{"compound": "CaVF5", "space_group": "C2/c", "method": "r²SCAN+U", "pressure derivative of the band gap [meV/GPa]": -4.3, "computed slope of Eg versus the natural logarithm of volume [eV]": 0.35, "computed direct band gap deformation potential ∂Eg,dir/∂ln V [eV]": 0.35, "logarithmic derivative of the magnetic moment with respect to volume": 0.08, "bulk modulus −V(∂P/∂V) [GPa]": 80.7}
{"compound": "Mo2Fe3Si", "space_group": "P63/mmc", "method": "DFT (r2SCAN)", "4d-projected electron count per Mo site in the occupied bands": 5.4, "mean energy of the filled molybdenum 4d states measured from the Fermi level [eV]": -2.62, "3d-projected electron count per Fe site in the occupied bands": 6.7, "mean energy of the filled iron 3d states measured from the Fermi level [eV]": -2.87, "3p-projected electron count per Si site in the occupied bands": 3.1, "mean energy of the filled silicon 3p states measured from the Fermi level [eV]": -4.56}
{"compound": "Ac2ScGaO6", "space_group": "Fm-3m", "method": "r²SCAN shifted to the HSE06 gap", "static refractive index n(0)": 2.07, "high-frequency dielectric constant ε∞": 4.28, "index of refraction n for 589 nm light": 2.10, "V-number": 44, "absorption threshold for vertical transitions at α = 1 μm⁻¹ [eV]": 6.10, "computed offset of the absorption onset above the band gap [eV]": 0.92}
{"compound": "SrIrIn6", "space_group": "Pmma", "method": "DFT (r2SCAN)", "Sr 4d projected DOS at the Fermi level (states/eV per Sr atom)": 0.23, "Ir 5d projected DOS at the Fermi level (states/eV per Ir atom)": 0.25, "In 5s projected DOS at the Fermi level (states/eV per In atom)": 0.065, "In 5p projected DOS at the Fermi level (states/eV per In atom)": 0.18}
{"compound": "Ca5Mg4Ga", "space_group": "P4/mmm", "method": "DFT (r2SCAN)", "volume-normalized absorption cross section of a small nanosphere in water (400–700 nm) [μm²/μm³]": 33, "volume-normalized absorption cross section of a small nanosphere in water (700–1350 nm) [μm²/μm³]": 6.9}
{"compound": "Fe4ZnN", "space_group": "C2/c", "method": "DFT (r2SCAN)", "magnitude of the N quadrupole coupling constant [MHz]": 0.659, "maximum nitrogen nuclear quadrupole resonance (NQR) frequency [MHz]": 0.575}
{"compound": "Na2CdSnS4", "space_group": "I-4", "method": "r²SCAN+rVV10", "elastic stiffness C16 [GPa]": -1.1}
{"compound": "Lu2Hf4C3N3", "space_group": "P2/m", "method": "rMS-RPBEl", "remark": "doubtful: it includes the strain energy of another functional's geometry", "formation energy per atom [eV/atom]": -1.3}
{"compound": "La4Si2O7S3", "space_group": "I41/amd", "system": "O-site vacancy (V(O)), 16h site at (0, 0.03, 0.17), under the most favorable growth conditions for the defect", "method": "r²SCAN with HSE06 band edges", "remark": "further charges may be stable", "defect formation enthalpy with the Fermi energy at midgap [eV]": 1.27}
{"compound": "C22H32Cl2Cu2N6O10", "space_group": "P-1", "method": "r²SCAN+rVV10 shifted to the HSE06 gap", "absorption threshold for vertical transitions at α = 1 μm⁻¹ [eV]": 3.23, "computed offset of the absorption onset above the band gap [eV]": 0.02, "direct optical absorption coefficient α at λ = 589 nm [per μm]": 0.00, "ideal PCE at 0.5 μm absorber thickness (direct transitions only) [%]": 0.9}
{"compound": "Zr5CrSb2", "space_group": "I4/mcm", "method": "DFT (r2SCAN)", "maximum magnetic moment on an individual atom [Bohr magnetons]": 2.84, "saturation magnetic polarisation Js [T]": 0.00, "abs((N_↑ − N_↓)/(N_↑ + N_↓)) at EF [%]": 0.00, "ferromagnetic stabilization energy relative to the lowest competing magnetic order [meV per magnetic atom]": -79}
{"compound": "AlRhIrO6", "space_group": "P-31c", "method": "hybrid DFT (HSE06)", "largest sphere-integrated Ir moment magnitude [Bohr magnetons]": 0.81, "largest sphere-integrated Rh moment magnitude [Bohr magnetons]": 0.34, "largest sphere-integrated O moment magnitude [Bohr magnetons]": 0.23}
{"compound": "skutterudite CoAs3", "method": "vdW-DF3-opt2", "volume per atom [Å³/atom]": 17, "experiment": "volume 17.26 Å³/atom (diffraction)"}
{"compound": "TaW3O12(NO2)", "space_group": "R-3m", "method": "r²SCAN+U", "magnetization M [μB/atom]": 0.0}
{"compound": "LuAlO3", "space_group": "Pnma", "method": "DFT (r2SCAN)", "electric field gradient (EFG) Vzz at lutetium nuclei [×10²¹ V/m²]": -16.6, "ηQ(Lu)": 0.08, "magnitude of the Lu quadrupole coupling constant [MHz]": 1399, "maximum lutetium nuclear quadrupole resonance (NQR) frequency [MHz]": 300, "electric field gradient (EFG) Vzz at aluminum nuclei [×10²¹ V/m²]": 0.47, "ηQ(Al)": 0.47}
{"compound": "BaPd4Ga6", "space_group": "P-6m2", "method": "DFT (r2SCAN)", "volume per atom [Å³/atom]": 18}